ZnAlF$_5$ (Immm) by r2SCAN meta-GGA (remark: has imaginary modes) → largest imaginary phonon frequency -50 1/cm, largest phonon frequency in the Brillouin zone 817 1/cm, highest zone-center longitudinal optical phonon frequency 817 1/cm
Mo$_2$Fe$_5$SiB$_2$ (P4/mbm) by r2SCAN meta-GGA → net magnetic moment μ 0.0 μ_B/atom
Re (0001)/GaPO$_4$ (01$\bar{1}$2) interface by r2SCAN+rVV10 with HSE06 band edges → n-type Schottky barrier 2.94 eV
Ga$_4$O$_5$ (C2/m) by r2SCAN meta-GGA → net magnetic moment μ 0.0 μ_B/atom
Zn$_6$NiO$_8$ (Fm$\bar{3}$m) by r2SCAN+U → ρ$_{calc}$ 6.37 g/cc
BaNb$_4$O$_6$ (001) (P4/mmm) on top of In$_4$Se$_3$ (010) (Pnnm) by r2SCAN+rVV10 (remark: this method failed a lab check: work of separation) → work of separation 0.55 J/m2
C$_{30}$H$_{14}$F$_{10}$ (P$\bar{1}$) by r2SCAN+rVV10 shifted to the HSE06 gap → direct absorption edge (α = 10 μm⁻¹) 2.04 eV, theoretical maximum power conversion efficiency of a 0.5 μm thick solar cell from direct absorption 19.9 %
Si$_3$Ge$_5$ (P$\bar{4}$3m) by DFT (PBEsol) → mean atomic volume 22 Å³/atom
BaIr$_4$In$_2$Ge$_4$ (I$\bar{4}$2m) by r2SCAN meta-GGA → In quadrupolar coupling constant C$_Q$ (absolute value) 416 MHz, In NQR frequency ν$_{NQR}$ (highest line) 68.0 MHz, V$_{zz}$ at the Ge nucleus -18.4 ×10²¹ V/m², η of the EFG at Ge 0.19, Ge quadrupolar coupling constant C$_Q$ (absolute value) 87.0 MHz, Ge NQR frequency ν$_{NQR}$ (highest line) 14.5 MHz
Y$_3$InO (I4/mmm) by r2SCAN meta-GGA → interband ε$_2$ at 0.5 eV 35, interband ε$_2$ at 0.75 eV 34, interband ε$_2$ at 1 eV 28, interband ε$_2$ at 1.25 eV 25, interband ε$_2$ at 1.5 eV 23, interband ε$_2$ at 2 eV 14
Sc$_2$CoSn$_2$ (I4$_1$/amd) by r2SCAN meta-GGA → average Bader volume per Sc atom 12.4 Å3, average Bader volume per Co atom 17.7 Å3, average Bader volume per Sn atom 29.3 Å3
Ba2ZnGe2 (C2/m) by r2SCAN meta-GGA → mean atoms-in-molecules (AIM) charge on Ba 1.18 e, mean atoms-in-molecules (AIM) charge on Zn -0.16 e, mean atoms-in-molecules (AIM) charge on Ge -1.11 e
BiTeI (P2$_1$/m), iodine vacancy (V$_\text{I}$), in equilibrium with the phases into which the crystal would decompose by r2SCAN+rVV10 with HSE06 band edges → formation energy at the VBM for charge state +1 0.02 eV
WMoS$_4$ (Pmma), interstitial hydrogen (H$_\text{i}$) by r2SCAN+rVV10, against HSE06's band edges → position of the defect's donor level below E$_{CBM}$ 0.53 eV, acceptor ionization energy 1.13 eV, ionization energy of the deepest defect level, measured from the nearer band edge 0.53 eV, formation energy of interstitial H⁺ with the Fermi level at the valence band maximum 1.37 eV
CaMnF4 (C2/c) by r2SCAN+U → effective electron mass at 3° to the [10$\bar{1}$] direction 0.54 mₑ, electron m* (∥ b) 0.56 mₑ, effective electron mass at 20° to the [101] direction 0.58 mₑ
TiS$_3$ (Cmcm) by B1WC → calculated minimum direct band gap 1.069 eV [observed: TiS3 (P21/m): optical gap = 1.07 eV (at an unstated temperature, from the photocurrent's spectrum, on interconnected ribbons)]